Measured properties

Experiments find that TiSe2 (P-3c1, Z = 8, single crystal, 30 K, synchrotron single-crystal X-ray diffraction) has a unit cell volume of 518 Å³.
Experiment gives NaN3 (NaHF2 type, R-3m, Z = 3, hexagonal axes) a unit cell volume of 174 Å³.
Experiments find that Nd2Zn15Ge2 (R-3m, hexagonal axes, Z = 3, diffraction) has a unit cell volume of 942 Å³.
Experiment gives NaTlO2 (α-NaFeO2 type, R-3m, hexagonal axes, Z = 3) a unit cell volume of 160 Å³.
Experiment gives Ba2NiOsO6 (P-3m1, Z = 3, diffraction) a unit cell volume of 401 Å³.
Experiment gives ErAu2 (I4/mmm, Z = 2, diffraction) a unit cell volume of 120 Å³.
Experiment gives CaNiN (P42/mmc, 6 atoms per cell, diffraction) a unit cell volume of 90 Å³.
Experiment gives C7H6Cl3Si (P-1, Z = 2, 293 K, diffraction) a unit cell volume of 468 Å³.
Experiment gives K2BaCuN6O12 (Fmmm, 88 atoms per cell, diffraction) a unit cell volume of 1290 Å³.
Experiments find that LaCrO3 (Pnma, 20 atoms per cell, polycrystal, 295 K, powder X-ray diffraction) has a unit cell volume of 235 Å³.
Experiment gives Rb7Mn12Sb12 (C2/m, Z = 2, 173 K, diffraction) a unit cell volume of 1920 Å³.
Experiments find that NaMg4As3O12 (I-42d, Z = 4, 293 K, diffraction) has a unit cell volume of 894 Å³.
Experiments find that La2Hf2O7 (pyrochlore, Fd-3m, Z = 8, powder, calcined at 1300 °C, synchrotron XRD) has a unit cell volume of 1250 Å³.
Experiment gives Nd2AlO3N (I4mm, Z = 2) a unit cell volume of 172 Å³.
Experiments find that HI (C2/c, Z = 16, diffraction) has a unit cell volume of 925 Å³.
Experiments find that AuZn (CsCl type, Pm-3m, Z = 1) has a unit cell volume of 31 Å³.
Experiments find that KC6O3NH6SCl2 (P21/c, 80 atoms per cell, 293 K, diffraction) has a unit cell volume of 1040 Å³.
Experiments find that Ca(AlSi)2 (P-3m1, 5 atoms per cell, single crystal, single-crystal X-ray diffraction) has a unit cell volume of 106 Å³.
Experiments find that RbPrS2 (α-NaFeO2 type, R-3m, hexagonal axes, Z = 3, X-ray diffraction) has a unit cell volume of 353 Å³.
Experiment gives RbGaCl4 (Pnma, Z = 4, 293 K, diffraction) a unit cell volume of 736 Å³.
Experiment gives H9C6NO2 (P212121, 72 atoms per cell, 100 K, diffraction) a unit cell volume of 644 Å³.
Experiments find that LiInGe (MgAgAs type, F-43m, Z = 4) has a unit cell volume of 250 Å³.
Experiment gives Pr (α, hexagonal, P63/mmc, 4 atoms per cell) a unit cell volume of 138 Å³.
Experiment gives Hg2Ni2F6O (pyrochlore, Fd-3m, 88 atoms per cell) a unit cell volume of 1100 Å³.